Computed values

We ran r2SCAN+U on HMnNiO₃ (space group Cmc2₁) (T/K = 600) and found that its κL is 9.2 W m-1 K-1, its kL (no isotope scattering) is 9.2 W m-1 K-1, its lattice thermal conductivity at a grain size of 100 nm is 7.0 W m-1 K-1, its lattice component of thermal diffusivity is 2.4 mm²/s, its CV is 3.77 MJ/(m³ K) and its heat-capacity-weighted anharmonic phonon linewidth as a percentage of frequency is 3.5.
When AuBa₂GaTe₅ (space group Cmc2₁) is calculated with r2SCAN+rVV10, the orbital-resolved DOS at EF for Ba 5d (eV⁻¹ per Ba atom) is 0.058, the orbital-resolved DOS at EF for Au 5d (eV⁻¹ per Au atom) is 0.13, the orbital-resolved DOS at EF for Ga 4s (eV⁻¹ per Ga atom) is 0.038, the orbital-resolved DOS at EF for Ga 4p (eV⁻¹ per Ga atom) is 0.023, the orbital-resolved DOS at EF for Te 5s (eV⁻¹ per Te atom) is 0.008 and the orbital-resolved DOS at EF for Te 5p (eV⁻¹ per Te atom) is 0.16.
When Ba2Cu2HfS5 (space group C2/m) is calculated with HISS, the electron effective mass is 0.48 m₀.
We ran PET-MAD-S 1.6 (machine-learned potential) on C₄MoSiV₂ (space group P3m1) (biaxially strained by -0.5% in the (0001) plane) and found that its frequency of the lowest Γ-point optical mode (negative values denote imaginary frequencies) is 83.75 cm⁻¹.
We ran r2SCAN+rVV10 on RaAg6Cl8 (space group R-3) and found that its computed Eg^dir (with SOC) is 2.10 eV.
We ran r²SCAN on Mg₂Sr₃Zn₉ (space group Immm) and found that its ε2 at 3 eV excluding the intraband (Drude) term is 8.6 and its ε2 at 5 eV excluding the intraband (Drude) term is 3.5.
We ran r2SCAN+rVV10 on a 2D sheet of F₁₂NiTa₂ (space group P1̄) (1 monolayer) and found that its surface ionisation energy is 8.5 eV.
We ran r²SCAN on the (010) surface of Cu2ZnGeTeS3 (space group Cm) (ending in Cu over S) and found that its work function is 5.5 eV.
When Ag5Au6Ge (space group Immm) is calculated with r²SCAN, the ε2 at 3 eV excluding the intraband (Drude) term is 8.1 and the ε2 at 5 eV excluding the intraband (Drude) term is 4.5.
When V_La-Si_La in A-type La₂O₃ is calculated with PBE0 (remark: the host may rearrange around Si_La–v_La(+1); Si_La–v_La can rearrange into a lower defect; the host may rearrange around v_La(0)), the pairing energy (Si_La• + V_La× ⇌ (Si_La–V_La)•, > 0 is attractive) is 0.66 eV.
We ran r2SCAN shifted to the HSE06 gap on AgBC₄N₄ (space group P4̄3m) and found that its absorption threshold for vertical transitions at α = 10 μm⁻¹ is 6.09 eV, its 589 nm absorption coefficient due to k-conserving transitions is 0.00 per μm and its photovoltaic efficiency limit of a 0.5 μm film from direct optical transitions is 0.0 %.
When Ta₃N₅(001) covered by Si₂N₂O(110) is calculated with r2SCAN+rVV10 with HSE06 band edges, the valence-band offset (Si₂N₂O minus Ta₃N₅) is -0.927 eV and the conduction-band offset (Si₂N₂O minus Ta₃N₅) is 3.49 eV.
We ran r2SCAN+rVV10 on Ba₆OS₂Se₃ (space group C2/m) and found that its average Bader volume per Ba atom is 27.9 Å³, its average Bader volume per O atom is 23.3 Å³, its average Bader volume per Se atom is 41.3 Å³ and its average Bader volume per S atom is 36.1 Å³.
We ran vdW-DF-cx on Sc₃Sn₂Zr₃ (space group Fmmm) and found that its computed E_gap is 0.0 eV.
We ran GGA-PBE on BIn₂O₁₂P₃ (space group P6₃/m) and found that its cell volume per atom is 13 Å³ per atom. Experimentally, it has a volume of 12.42 Å³/atom (293 K, diffraction).
When Ag₄Ga₄SSeTe₆ (space group Pm) is calculated with GGA-PBEsol, the cell volume per atom is 22 Å³ per atom.
When AuIrZn₂ (space group Cmmm) is calculated with r²SCAN, the dNN(Au–Zn) is 2.67 angstrom and the dNN(Ir–Zn) is 2.67 angstrom.
When CaTe₂ (space group Pa3̄) is calculated with r2SCAN+rVV10 with HSE06 band edges, the p-type Fermi-level pinning energy relative to the valence band maximum is 0.60 eV.
We ran r²SCAN on Ti4PtAg (space group P4/mmm) and found that its frequency of the lowest Γ-point optical mode (negative values denote imaginary frequencies) is 85.47 cm⁻¹.
When Ba₃O₆Se (011̄2) (space group R3̄) is calculated with DD-RSH-CAM, as a correction to r2SCAN (remark: from the mean of two faces 0.4 eV apart), the depth of the valence band maximum below the vacuum level from DD-RSH-CAM is 6.08 eV and the surface EA (DD-RSH-CAM) is -0.41 eV.
We ran r²SCAN on μ-Fe₇Mo₆ and found that its cell volume per atom is 13 Å³ per atom.
We ran r²SCAN on Fe₂MnRu (space group I4/mmm) and found that its ρλ along the worst axis is 11.1 ×10⁻¹⁶ Ω m² and its current spin polarization is -32 %.
When FeMn₃Ti₄ (space group I4/mmm) (uniaxial strain ∥ [001]: +1.6%) is calculated with SevenNet-0 (machine-learned potential), the E(ε) − E(0) is 3.166 meV atom⁻¹ and the uniaxial normal stress (compression negative) is 4.759 GPa.
When SnPtS4 (space group P2/m) is calculated with HSE, the computed minimum direct energy gap is 0.625 eV.
When CdCsSe₃Y (space group Cmcm) is calculated with LAK, the computed E_gap is 2.9 eV. As measured, it has an optical gap of 2.54 eV (for light along the 11.1 Å axis, at an unstated temperature, by optical absorption, on a single crystal).
We ran r2SCAN with HSE06 band edges on the point defect V_O in Ba₂Hf₃O₈ (space group C2/m) (8j site at (0.09, 0.22, 0.89)) and found that its luminescence band width at 300 K for capture of a hole by the defect with charge +1 is 0.61 eV.
When Mg₂NiO₈Ta₂ (space group C2/c) (T/K = 300) is calculated with r2SCAN+U, the third-order force as a percentage of the second-order force for classical thermal displacements is 15, the percentage share of four-phonon interactions in the scattering of heat-conducting phonons is 5 and the wave-like tunneling share of κL in percent is 10.
We ran r2SCAN+rVV10 on Hg2PBrCl (space group C2/m) and found that its me* at 9° from the ab-plane normal is 0.28 m₀, its conduction-band effective mass along b is 0.33 m₀ and its electron effective mass along a direction 9° from [100] is 0.39 m₀.
When Cl₆InRbV (space group P3̄1c) is calculated with r2SCAN+U+rVV10, the Weiss temperature is -20 K.
We ran AFQMC on cohesion (with the RPA's size correction) on AgGaS₃Zn (space group Cm) and found that its E_coh (AFQMC) is 3.473 eV per atom and its relative correlation contribution to the cohesive energy is 41 %.
We ran r²SCAN on B₆FeRh₁₂ (space group Im3̄) and found that its orbital-resolved DOS at EF for Fe 3d (eV⁻¹ per Fe atom) is 0.33, its orbital-resolved DOS at EF for Rh 4d (eV⁻¹ per Rh atom) is 0.63 and its orbital-resolved DOS at EF for B 2p (eV⁻¹ per B atom) is 0.071.
When Cu₂Ga₂LaY₂ (space group R3̄m) is calculated with r²SCAN, the Cu-site Vzz is 7.02 ×10²¹ V/m², the (Vxx − Vyy)/Vzz at the Cu site is 0.00, the Cu NQCC (absolute value) is 37.3 MHz, the highest Cu NQR frequency is 18.7 MHz, the Ga-site Vzz is 4.81 ×10²¹ V/m² and the (Vxx − Vyy)/Vzz at the Ga site is 0.00.